Calculated properties

ZnSnAsP (space group Cc); DFT-r2SCAN (remark: signs depend on the cell's orientation); e11 -0.06 C/m²; e12 -0.03 C/m²; e13 -0.04 C/m²; e15 0.06 C/m²; e24 -0.06 C/m²; e26 0.02 C/m²
K3Pb2Cl8 (space group P-1); r2SCAN+rVV10; effective mass of electrons 13.00 mₑ
Nb3V3Sb2 (space group Pmm2), 121Sb Mössbauer spectrum; DFT-r2SCAN; average Mössbauer isomer shift (IS) referenced to InSb 3.37 mm/s
monoclinic CuO (space group C2/c); PBEsol with ACBN0's U's; mean Hubbard parameter U for the p states of the most electronegative anion (ACBN0) 3.1 eV
V₃B₂ (space group P4/mbm), +1.6% (001) biaxial strain; vdW-DF3-opt2; computed E_g 0.00 eV [lab value: unstrained V3B2 (P4/mbm): band gap = 0 eV (metallic, no gap)]
interface of LaScO₃ with Ba₀.₅Sr₀.₅TiO₃, coherently strained to (001)-oriented Ba₀.₅Sr₀.₅TiO₃; a dielectric-dependent hybrid+SOC; hole barrier from LaScO₃ into Ba₀.₅Sr₀.₅TiO₃ -0.218 eV; computed energy gap of LaScO₃ 6.21 eV; computed energy gap of Ba₀.₅Sr₀.₅TiO₃ 3.29 eV
Pu₃V₂N₆ (space group I4/mmm); DFT-r2SCAN; V-site μ_spin magnitude (incl. SOC) 0.26 μ_B; spin contribution to the total magnetic moment with SOC 5.78 μB per formula unit
monoclinic Ni₃Sn₄(100) on top of orthorhombic YF₃(010); r2SCAN+rVV10; minimum distance across the interface d_min 1.98 Å
Ba₂CaTeO₆ (space group Fm3̄m), hole carriers; HSE06+SOC; Seebeck coefficient S at T = 900 K and doping concentration 1e+18 cm⁻³ 854 μV K⁻¹; Seebeck coefficient S at T = 900 K and doping concentration 1e+19 cm⁻³ 656 μV K⁻¹; Seebeck coefficient S at T = 900 K and doping concentration 1e+20 cm⁻³ 457 μV K⁻¹; Seebeck coefficient S at T = 900 K and doping concentration 1e+21 cm⁻³ 259 μV K⁻¹
LuVNO (space group P4/mmm), +4.5% biaxial strain in the (001) plane; DFT-PBEsol; net magnetic moment μ 0.00 Bohr magnetons per atom
Pt₄Ag₃ (space group R3); r2SCAN-L; near-Fermi-level density of states (DOS, window half-width ≈ 0.2 eV) 0.706 states/eV per atom
ZrMoWO₈ (space group Cm); G0W0+BSE; exciton binding energy (lowest direct state) 0.849 eV; n at 589 nm including e–h interaction 2.033
Cs₂HgBiH (space group P2₁/m); r2SCAN+rVV10; magnitude of the H quadrupole coupling constant 0.034 MHz; position of the highest-frequency peak in the hydrogen NQR spectrum 0.026 MHz
La2SbN (space group P4/nmm); r2SCAN+rVV10; real part ε_1 of the complex permittivity for 633 nm light 12; imaginary part of the dielectric function at 633 nm 6.6
SrLa₄In₅ (space group P4/mmm); DFT-r2SCAN; cell volume per atom 31.5 Å^3/atom
cubic ZnIn2S4 (space group Fd-3m), Zn on In's site; DFT-HSE06; ε(−1/+3) − E_v 0.77 eV; E_c − ε(−1/+3) 1.59 eV
Cs₂Li₂CoO₄ (space group P1̄); r2SCAN+U; mean combined spin moment of each Co atom and the polarization it induces 5 μ_B
BaK2HfSe3S (space group P1); BEEF-vdW; effective mass of electrons 1.01 mₑ
RbSn2(PO4)3 (space group R-3), interstitial H; r2SCAN with HSE06 band edges; ε(−1/+1) − E_v 4.55 eV; E_c − ε(−1/+1) 1.15 eV
Mg2MnWO6 (space group R3); r2SCAN+U; volumetric mass density 5.86 g cm⁻³; energy above the lowest-energy combination of other phases 17 meV/atom
Tl₃Cd₂F₇ (space group I4/mmm); DFT-r2SCAN; hole effective mass in the ab plane 2.0 mₑ; hole effective mass along [001] 11 mₑ
Ti₂S (space group Pnma); DFT-r2SCAN; DOS(E_F) 0.66 per eV per atom
Y4InTe3 (space group Cmmm); r2SCAN+rVV10; partial DOS of Y 4d states at E_F per eV and Y atom 0.59; partial DOS of In 5s states at E_F per eV and In atom 0.003; partial DOS of In 5p states at E_F per eV and In atom 0.39; partial DOS of Te 5s states at E_F per eV and Te atom 0.004; partial DOS of Te 5p states at E_F per eV and Te atom 0.071
ordered Cs₀.₅Li₀.₅F (space group C2/c); DFT-r2SCAN; Froehlich coupling parameter of the electron polaron 5.07; stabilisation energy of the electron polaron 170 meV; electron polaron effective mass 2.0 mₑ; average longitudinal optical (LO) phonon energy 31 meV
NiIr₃ (space group C2/m); DFT-r2SCAN; interband part of Im ε(ω) at a photon energy of 0.5 eV 151; interband part of Im ε(ω) at a photon energy of 0.75 eV 119; interband part of Im ε(ω) at a photon energy of 1 eV 95; interband part of Im ε(ω) at a photon energy of 1.25 eV 76; interband part of Im ε(ω) at a photon energy of 1.5 eV 58; interband part of Im ε(ω) at a photon energy of 2 eV 35
CaLaCoNi (space group Amm2); PET-OMat-S (machine-learned potential); wavenumber of the lowest-lying optical phonon at the Brillouin zone centre (negative if imaginary) 70.51 cm^-1
ThBPO₃N₂ (space group P2₁/c); DFT-r2SCAN; net magnetic moment μ 0.00 Bohr magnetons per atom
NbCoRuRh (space group Pmmm); DFT-r2SCAN (remark: metallic, and in good metals electrons carry most of the heat); bulk-to-shear modulus ratio 2.06; longitudinal speed of sound 6.09 km/s; v_t 3.31 km/s; average sound velocity 3.69 km/s; Θ_D 457 K; minimum lattice thermal conductivity κ_min 1.2 W/(m·K)
Cu₃PuSe₃ (space group R3̄); DFT-r2SCAN; computed minimum direct band gap 0.30 eV; computed fundamental gap including spin–orbit effects 0.37 eV
KFeO₂ (space group Pbca); optB88-vdW; spin magnetic moment μ_S on the iron atom 3.17 μ_B [lab value: ordered moment = 3.91 μB (for Fe)]
LuOI (space group P4/nmm); BEEF-vdW; ΔE_f -2.77 eV/atom
Ba₂ZnOsO₆ (space group Fm3̄m); DFT-r2SCAN; number of electrons in occupied 2p states per O atom 5.1; mean energy of the filled oxygen 2p states measured from the Fermi level -3.54 eV